Simulation summary

Compound  Space group  System  Method  Remark  Result  observed
SnAuMg6  P4/mmm  -  r²SCAN  -  stiffness coefficient c11 87.9 GPa; stiffness coefficient c12 34.3 GPa; stiffness coefficient c13 40.5 GPa; stiffness coefficient c33 86.0 GPa; stiffness coefficient c44 28.2 GPa; stiffness coefficient c66 29.9 GPa  -
Ni4ErAs2  P42/mnm  -  r²SCAN  -  stiffness coefficient c11 226 GPa; stiffness coefficient c12 124 GPa; stiffness coefficient c13 130 GPa; stiffness coefficient c33 267 GPa; stiffness coefficient c44 81.1 GPa; stiffness coefficient c66 80.7 GPa  -
PdCo2Ti6  Immm  -  r²SCAN  -  magnetic moment per atom 0.0 Bohr magnetons per atom  -
GaCu2Y3  P-3m1  -  r²SCAN  -  reflectivity for light of wavelength 450 nm 43 %; reflectivity for light of wavelength 550 nm 44 %; reflectivity for light of wavelength 633 nm 46 %; reflectivity for light of wavelength 650 nm 47 %  -
Al2Ni4LaCa2  C2/m  -  r²SCAN  -  bandwidth of hyperbolic dispersion 0.00 eV; ⟨ε2^inter⟩ (800–2500 nm) 33  -
2H-zinc sulfide  -  -  BEEF-vdW  -  bulk modulus 66 GPa  bulk modulus = 80 GPa (energy-dispersive x-ray diffraction in a diamond anvil cell)
In11Ca3  Immm  -  r²SCAN  -  bulk modulus 42 GPa  -
ordered Hf0.5Zr0.5C  R-3m  -  r²SCAN  -  modulus of elasticity in shear 183 GPa; Young's modulus (Y) 437 GPa  -
Mn2NiN  P63/mmc  -  r²SCAN  -  bulk modulus 153 GPa  -
Si2BP  I-42d  -  r²SCAN  -  EFG Vzz (Si) -6.75 ×10²¹ V/m²; quadrupole asymmetry parameter for silicon 0.60; EFG Vzz (B) 0.029 ×10²¹ V/m²; quadrupole asymmetry parameter for boron 0.00; magnitude of e²qQ/h at the B site 0.028 MHz; frequency of the uppermost B NQR line 0.014 MHz  -
CaSr2BN3  P4/mmm  La_{Sr}  DD-RSH-CAM  -  (+1/0) level relative to the valence band maximum 2.18 eV; (+1/0) level's depth below the conduction band minimum 0.00 eV  -
ordered BaSe0.8S0.2  Immm  V_{Se}, site 4j at 0.5 0 0.3, in the growth that favours it most  r²SCAN+rVV10 with HSE06 band edges  further charges may be stable  E_form (EF at midgap) -1.05 eV  -
ZnCdTeSe  I212121  holes  HSE06 + SOC  -  thermopower S with 1e+18 carriers/cm³ at 900 K 631 μV K⁻¹; thermopower S with 1e+19 carriers/cm³ at 900 K 434 μV K⁻¹; thermopower S with 1e+20 carriers/cm³ at 900 K 248 μV K⁻¹; thermopower S with 1e+21 carriers/cm³ at 900 K 105 μV K⁻¹  -
hexagonal Tb(OH)3  P63/m  -  r²SCAN  4f levels left out  energy above hull (E_hull) 0.0 meV/atom; ρ_calc 5.74 g/cc  density = 5.72 g/cm³
Mn4LaP12  Im-3  -  r²SCAN  -  quadrupole asymmetry parameter for phosphorus 0.62  -
film of cubic MgS(100) on rhombohedral LaAlO3(10-14)  -  -  r²SCAN+rVV10  -  work per unit area to separate the interface into two free surfaces 1.13 J/m²; minimum distance across the interface d_min 1.99 Å; interface dipole (ID) 0.410 eV  -
InMnAgCl6  P42nm  -  r²SCAN+U  -  EFG Vzz (In) 2.80 ×10²¹ V/m²; quadrupole asymmetry parameter for indium 0.91; magnitude of e²qQ/h at the In site 52.3 MHz; frequency of the uppermost In NQR line 8.10 MHz  -
Ge3F8  P21/c  -  GW (G0W0@r²SCAN)  -  calculated VBM–CBM gap 7.8 eV  -
Chevrel phase Mo6CeS8  -  at 300 K  r²SCAN  -  third-order force as a percentage of the second-order force for classical thermal displacements 14; 100 × τ_4ph⁻¹/τ_total⁻¹ for heat-carrying modes 10; percentage contribution of tunneling to thermal conductivity 4  -
Si0.21875Ge0.71875Sn0.0625/Ge interface, strained to Ge (001)  -  -  HSE06 + SOC  -  Ec(Ge) - Ec(Si0.21875Ge0.71875Sn0.0625) -0.051 eV; Ev(Si0.21875Ge0.71875Sn0.0625) - Ev(Ge) -0.088 eV; calculated band gap Eg of Si0.21875Ge0.71875Sn0.0625 0.854 eV; calculated band gap Eg of Ge 0.716 eV  -
YDy2K3O6  C2/m  -  HSE06  4f levels left out  calculated smallest direct gap 5.67 eV  -
Cd2ZnWO6  P21/c  +4.5% shear strain between [001] and [010]  PBEsol  -  directionally averaged hole effective mass (harmonic mean) 0.698 m0; E_strain 4.146 meV/atom; shear stress τ 2.561 GPa  -
CuNiAs6  C2/m  -  r²SCAN  -  N_3d(EF) of Ni in states/(eV·Ni atom) 0.75; N_3d(EF) of Cu in states/(eV·Cu atom) 0.33; N_4s(EF) of As in states/(eV·As atom) 0.061; N_4p(EF) of As in states/(eV·As atom) 0.37  -
Al2Ga4In2SbAs7  Pm  -  r²SCAN+rVV10  -  ΔEf -0.4 eV/atom  -